Within r2SCAN, Ga6Pt2Pd [P-3m1] is found to have an energy width ΔE of the hyperbolic window of 0.00 eV and an average interband contribution to Im(ε) in the 800–2500 nm range of 22.
Bi5Sn3Tb [R3m] was studied in r²SCAN+rVV10, where its density equals 8.55 g/cm^3, its energy above the convex hull of competing phases equals 111 meV atom⁻¹ and its density of states at the Fermi level equals 0.44 per eV per atom.
Within r²SCAN+U shifted to the HSE06 gap, TaMnCa2O6 [P-1] is found to have a photon energy hν at the 1 per micron onset of direct absorption of 3.41 eV, a computed absorption onset relative to the band gap of 0.32 eV, a photon energy hν at the 10 per micron onset of direct absorption of 4.60 eV, a linear absorption coefficient (direct transitions, 589 nm) of 0.00 per μm and an ideal solar conversion efficiency of a 0.5 micron thick PV cell without phonon-assisted absorption of 1.4 %.
Substitutional Cl on the Se site (Cl_{Se}) (site 2 of 7) in GeGa4Se7 [Pc] (site fraction 1/28) was studied in PBEsol (remark: doubtful), where its substitutional energy equals 0.82 eV.
CdK2Br3Cl [Cm] was studied in HSE06, where its computed bandgap equals 4.22 eV.
In the lab, CdSnP2 (I-42d) shows a band gap of 1.17 eV. chalcopyrite cadmium tin diphosphide [I-42d] was studied in PBEsol+D3(BJ), where its computed smallest direct gap equals 0.333 eV.
Ga4GeS7 [Pc] was studied in r2SCAN, where its refractive index n_b (E ∥ b) equals 2.248, its n for E ∥ (θ = 86° from z, φ = 0° from x) equals 2.365 and its n for E ∥ (θ = 4° from z, φ = 180° from x) equals 2.399.
A He interstitial (He_{i}) in GaSc5S4 [I4/m] was studied in r2SCAN, where its M_tot(host cell + one He atom) − M_tot(host cell) equals 0.00 μB.